DFT results

Calculations on Fe4Ge (I4/m) with r2SCAN meta-GGA yield a formation energy per atom of -0.03 eV per atom.
Calculations on tetragonal Ta2ZnGa5 (P-4m2) with r2SCAN meta-GGA yield a formation energy per atom of -0.22 eV per atom.
Calculations on monoclinic Y2MgNiO6 (P21/c) with r2SCAN+U yield a formation energy per atom of -2.85 eV per atom.
With r2SCAN+rVV10, we obtain for tetragonal CdIn4Br6 (P4/mnc) a formation energy per atom of -0.82 eV per atom.
Calculations on rhombohedral Sr3Pd7Zn2 (R-3m) with r2SCAN meta-GGA yield a formation energy per atom of -0.67 eV per atom.
Calculations on tetragonal Mn8Cr (I4/mmm) with PET-OMat-S (machine-learned potential) yield a formation energy per atom of 0.05 eV per atom.
Calculations on rhombohedral Li2TlBiBr6 (R-3) with r2SCAN meta-GGA yield a formation energy per atom of -1.34 eV per atom.
With r2SCAN meta-GGA, we obtain for cubic NbIrCuGa (F-43m) a formation energy per atom of -0.39 eV per atom.
With SevenNet-l3i5+D3(BJ) (machine-learned potential), we obtain for cubic CaAl2O4 (Fd-3m) a formation energy per atom of -3.01 eV per atom. Experiment gives CaAl2O4 (P21/c) a formation enthalpy of -2327 kJ/mol (298 K).
With r2SCAN+U, we obtain for tetragonal V2O5 (P4122) a formation energy per atom of -2.26 eV per atom. Measurements on V2O5 (Pmmn) find a formation enthalpy of -1550 kJ/mol, or -2.295 eV/atom (298 K, Kubaschewski thermochemical tables).
With r2SCAN meta-GGA, we obtain for tetragonal Ca2MnO4 (I4/mmm) a formation energy per atom of -2.81 eV per atom.
With r2SCAN+U, we obtain for monoclinic Sr3Ti2TcO9 (C2/c) a formation energy per atom of -3.15 eV per atom.
Calculations on trigonal MgHg2Zn3Te6 (P3m1) with r2SCAN meta-GGA yield a formation energy per atom of -0.49 eV per atom.
With r2SCAN+rVV10, we obtain for triclinic RhZn3As3 (P1) a formation energy per atom of -0.27 eV per atom.
Calculations on Cs2CdSn3Se8 (P212121) with r2SCAN+D3 yield a formation energy per atom of -0.79 eV per atom.
Calculations on orthorhombic PbZn2O3 (Immm) with MS2 (remark: doubtful: it includes the strain energy of another functional's geometry) yield a formation energy per atom of -1.23 eV per atom.
With r2SCAN+U, we obtain for rhombohedral TiRuF6 (R-3) a formation energy per atom of -2.79 eV per atom.
With RPA@PBEsol, we obtain for MnIr2Co (P4/mmm) (remark: doubtful: it includes the strain energy of another functional's geometry) a formation energy per atom of -0.12 eV per atom.
Calculations on orthorhombic SiTe (Cmc21) (Cmc2₁ starting structure) with RPA@r2SCAN yield a formation energy per atom of -0.04 eV per atom.
With r2SCAN+rVV10, we obtain for KZnBi (P63/mmc) a formation energy per atom of -0.36 eV per atom.
With r2SCAN meta-GGA, we obtain for NaCrTiS4 (Cm) a formation energy per atom of -1.38 eV per atom.
Calculations on orthorhombic LaTaFeSn2 (Cmmm) (superlattice, 2/2 stacking) with r2SCAN meta-GGA yield a formation energy per atom of -0.21 eV per atom.
With PET-OMAD-S (machine-learned potential), we obtain for cubic Zn4As (Pm-3m) a formation energy per atom of 0.56 eV per atom.
With r2SCAN meta-GGA, we obtain for NbPdAl2 (P4/mmm) a formation energy per atom of -0.64 eV per atom.